{"compound": "In2AlN3", "space_group": "Cmc21", "method": "r2SCAN+rVV10", "bulk modulus [GPa]": 166}
{"compound": "Fe2CoAl4", "space_group": "I4/mmm", "method": "r2SCAN meta-GGA", "bulk modulus [GPa]": 113}
{"compound": "Hf2GeAs3", "space_group": "P-4m2", "method": "r2SCAN meta-GGA", "bulk modulus [GPa]": 121}
{"compound": "CaCl2F8", "space_group": "P4/mcc", "method": "r2SCAN meta-GGA", "bulk modulus [GPa]": 18}
{"compound": "SrAg2Al5", "space_group": "Immm", "method": "r2SCAN meta-GGA", "bulk modulus [GPa]": 76}
{"compound": "CaRh2Ge2", "space_group": "I4/mmm", "method": "r2SCAN meta-GGA", "bulk modulus [GPa]": 113}
{"compound": "YPd4Ga3", "space_group": "R3", "method": "r2SCAN meta-GGA", "bulk modulus [GPa]": 129}
{"compound": "TaZrMo4", "space_group": "F-43m", "method": "DFT (PBEsol)", "bulk modulus [GPa]": 227}
{"compound": "Sr3MnO", "space_group": "Pm-3m", "method": "PET-OMat-S (machine-learned potential)", "bulk modulus [GPa]": 31}
{"compound": "Ba2Mn2F11", "space_group": "P32", "method": "r2SCAN+U", "bulk modulus [GPa]": 40}
{"compound": "NiFe3V2(PO4)6", "space_group": "P1", "method": "r2SCAN+U", "bulk modulus [GPa]": 155}
{"compound": "Ca4Cu2ZnSn5", "space_group": "Pm", "method": "r2SCAN meta-GGA", "bulk modulus [GPa]": 53}
{"compound": "MoO3 (molybdenum trioxide)", "space_group": "P212121", "method": "r2SCAN meta-GGA", "bulk modulus [GPa]": 43}
{"compound": "alpha-tin monosulfide", "space_group": "Pnma", "observed": "bulk modulus = 38.68 GPa (polycrystal, 97% dense, ultrasonic speeds)", "method": "r2SCAN+rVV10", "bulk modulus [GPa]": 33}
{"compound": "Co4CuAgAl2", "space_group": "Cmmm", "method": "DFT (PBEsol)", "remark": "doubtful: it relaxed to a cell whose proportions differ from the given one's by over 8%", "bulk modulus [GPa]": 169}
{"compound": "AlV3O9", "space_group": "C2/c", "method": "r2SCAN meta-GGA", "bulk modulus [GPa]": 50}
{"compound": "C6H12N2S2", "space_group": "P21/c", "method": "r2SCAN+rVV10", "bulk modulus [GPa]": 15}
{"compound": "Ca3In4Ge2", "space_group": "P-62m", "method": "r2SCAN meta-GGA", "bulk modulus [GPa]": 48}
{"compound": "CaSnCl6", "space_group": "R-3", "method": "r2SCAN meta-GGA", "bulk modulus [GPa]": 22}
{"compound": "FePd6Au2", "space_group": "C2/m", "method": "r2SCAN meta-GGA", "bulk modulus [GPa]": 178}
{"compound": "MgCoIn5", "space_group": "P4/mmm", "method": "r2SCAN meta-GGA", "bulk modulus [GPa]": 56}
{"compound": "YRu2IrC", "space_group": "P4/mmm", "method": "r2SCAN meta-GGA", "bulk modulus [GPa]": 241}
{"compound": "MgCdZnS3", "space_group": "Imm2", "method": "DFT (PBEsol)", "bulk modulus [GPa]": 65}
{"compound": "PdIrF6", "space_group": "R-3", "method": "r2SCAN meta-GGA", "bulk modulus [GPa]": 39}
{"compound": "ScTiN2", "space_group": "R-3m", "method": "r2SCAN meta-GGA", "bulk modulus [GPa]": 254}
{"compound": "Mo5Mn5Si6", "space_group": "Amm2", "method": "r2SCAN meta-GGA", "bulk modulus [GPa]": 187}
{"compound": "HoMnO3", "space_group": "P63cm", "method": "AM05", "bulk modulus [GPa]": 165}
{"compound": "AgAu7", "space_group": "Fm-3m", "method": "r2SCAN meta-GGA", "bulk modulus [GPa]": 148}
{"compound": "AuInBi", "space_group": "C2/m", "method": "r2SCAN meta-GGA", "bulk modulus [GPa]": 53}
{"compound": "WMo2", "space_group": "Fmmm", "method": "PET-OMAD-S (machine-learned potential)", "bulk modulus [GPa]": 272}
{"compound": "YPt4", "space_group": "Imma", "method": "DFT (PBEsol)", "bulk modulus [GPa]": 201}
{"compound": "YMn3O5", "space_group": "P3m1", "method": "r2SCAN meta-GGA", "bulk modulus [GPa]": 146}